DFT results

| crystal | symmetry | case | expt. | functional | remark | result |
|---|---|---|---|---|---|---|
| tetragonal AgGaHg₂S₄ | I4̄2m | Ga-on-Hg antisite, in the growth that favours it most | - | r2SCAN with HSE06 band edges | - | formation energy with Fermi level in mid gap -0.32 eV |
| trigonal BaIrNiO₆ | P312 | - | - | r2SCAN+U and HSE06 | - | largest longitudinal e 0.10 C/m²; largest longitudinal d 2.4 pC/N; largest shear d 10.1 pC/N; size of hydrostatic d 0.0 pC/N; largest longitudinal g 16.8 mV m/N; largest thickness coupling k2 0.0 % |
| hexagonal La2O3 | P-3m1 | N on O's site next to Si on La's site | - | HSE06 hybrid DFT | N_O–Si_La(+6) may not be converged; the host may rearrange around N_O(+7); N_O(+7) may not be converged | binding energy (positive if they attract) (Fermi level at the host's own trapped hole's level) 0.29 eV |
| PbFCl-type strontium fluoride chloride | - | - | volume 19.74 Å³/atom (diffraction) | r2SCAN+rVV10 | - | volume 19.4 Å³/atom |
| triclinic F₆MnSn | P1̄ | - | - | HSE06 hybrid DFT | - | lattice constant a 5.616 Å; lattice constant b 5.618 Å; lattice constant c 5.720 Å |
| monoclinic Bi₂O₂Se₃Sr₂ | C2/m | - | - | HSE06 + SOC | - | undoped Seebeck coefficient (600 K) 125 μV/K; undoped Seebeck coefficient (900 K) 133 μV/K |
| orthorhombic GeSi₂Ti₂ | Immm | - | - | HSE06 hybrid DFT | - | formation energy -0.49 eV/atom |
| orthorhombic NaNbO₇Se₂ | Cmc2₁ | - | - | r2SCAN+rVV10 | - | shear modulus 33.8 GPa; Young's modulus 79.4 GPa; Poisson ratio 0.17; density 4.25 g/cm³; hydrostatic bulk modulus 37.1 GPa; universal anisotropy index 1.5 |